1. tungsten phosphide (WP$_{2}$) (No. 194): the learned potential PET-MAD, at its own relaxed structure and not DFT's volume after relaxation with a machine learning potential 16.49 Å³ per atom, ML-potential energy of formation for structures optimised with the same potential -0.403 eV atom⁻¹, energy relative to competing phases from a machine-learning potential at its own optimized geometries -26 meV per atom; vs experiment: WP2 (Cmc21): volume 14.64 Å³/atom (diffraction)